With DFT (r2SCAN), we obtain for a sheet of CdCl2 (R-3m) (2 layers) a computed band gap of 4.4 eV. As measured, bulk CdCl2 (R-3m) has a band gap of 6.4 eV (single crystal, near-normal-incidence reflectance).